Calculated properties

Sc4Se3S2 (C2/m) by r²SCAN → density of states at the Fermi energy 0.42 per eV per atom
SrN₆ (Fddd, #70) by r²SCAN → largest phonon frequency in the Brillouin zone 2247 cm-1, highest zone-centre LO frequency 2247 cm-1, arithmetic mean of the phonon frequencies 567 cm-1, Debye temperature from the mean lattice vibrational frequency 1087 K, maximum phonon gap width Δω_max 733 cm-1, E_ZPE 105.4 meV/atom
α-MoSi2 (I4/mmm) by r²SCAN → density of states at the Fermi energy 0.068 per eV per atom
SnKRbBr₄ (I4mm, #107) by r2SCAN+rVV10 → mean atomic volume 39 Å³/atom
ZrNiPr₂O₆ (P2₁/c, #14) by r2SCAN+U (remark: without LO-TO splitting) → ω_max(Γ) 684 cm-1
LiInAs (P-3m1) by r2SCAN shifted to the HSE06 gap → calculated blueshift of the absorption onset from the bandgap 0.25 eV, threshold energy for direct absorption of 10 per micrometer 2.03 eV, direct optical absorption coefficient α at λ = 589 nm 12 per μm, limiting efficiency of a 0.5-micrometre-thick solar cell based on the direct absorption spectrum 9.9 %
BaB₄O₆F₂ (P2₁/c, #14) by r²SCAN → mean atomic volume 11 Å³/atom
C12H36Br8N6O2Pd3 (P-1) by r2SCAN+rVV10 shifted to the HSE06 gap → long-wavelength refractive index 1.83, electronic dielectric constant 3.36, n(589 nm) 1.89, long-wavelength Δn 0.089, refractive-index anisotropy at 589 nm 0.114, Abbe number V_d 18
Rb₇O₂Br₃ (I4/mmm, #139) by r2SCAN+rVV10 shifted to the HSE06 gap → ordinary index n_o at 589 nm (E ⊥ c) 1.65, real part of the refractive index for E ∥ c at 589 nm 1.77
Hf₃ScN₅ (Cm, #8), without spin polarization by r²SCAN → theoretical density 9.36 g/cc, cohesion energy 7.16 eV per atom
MgGa6Al5 (C2/m) by r²SCAN → average Bader volume of Mg 6.0 Å3, average Bader volume of Ga 19.6 Å3, average Bader volume of Al 15.9 Å3
ZnLiGe (F-43m, #216) by r2SCAN+SOC → mean atomic volume 16 Å³/atom; vs expt.: ZnLiGe (P-6m2): volume = 16.49 Å³/atom (diffraction)